Simulation summary

At the r2SCAN+rVV10 level, AgAsBr4 (space group C2/c) shows a mean Bader charge on silver atoms of 0.54 e, a mean Bader charge on arsenic atoms of 1.04 e and a mean Bader charge on bromine atoms of -0.39 e.
According to DFT (r2SCAN), FeCo (space group P21/m) has a DOS(E_F) of 0.45 per eV per atom.
At the hybrid DFT (HSE06) level, Br2CdCl2Ga2 (space group C2/m) shows a theoretical bandgap of 3.29 eV.
According to DFT (r2SCAN), Gd5Lu3O12 (space group I212121) (at 600 K) has a frequency at 50% cumulative lattice thermal conductivity of 46 cm^-1 and a frequency at 90% cumulative lattice thermal conductivity of 107 cm^-1.
According to DFT (r2SCAN), Sr6MgZn2 (space group Immm) has a mean Bader charge on strontium atoms of 0.98 e, a mean Bader charge on magnesium atoms of -1.96 e and a mean Bader charge on zinc atoms of -1.95 e.
According to DFT (LDA), the thortveitite-type scandium digermanate (110) surface (5.1 Å film) (remark: doubtful: it includes the strain energy of another functional's geometry) has an E_surf of 1.17 J/m².
At the r2SCAN+D3(BJ) level, C4H8N10O8 (space group P-1) (-1.6% biaxial strain in the (010) plane) (remark: doubtful) shows an electron effective mass of 4.49 m_0.
Measurements on SrLaAlO4 (alloy, I4/mmm) find a refractive index of 1.9754 (in the basal plane, ellipsometry at 488 nm). Measurements on SrLaAlO4 (tetragonal, I4/mmm) find an electronic permittivity of 4.2 (along c, infrared reflectance). According to DFT (r2SCAN), lanthanum strontium aluminate (space group I4mm) has an ε_∞ of 4.01, an ε_0 − ε_∞ of 15.7, an optical refractive index of 2.00, a birefringence Δn of 0.017, a below-bandgap Fresnel reflectance of 0.111 and an optical polarizability of 10.6 Å³ per formula unit.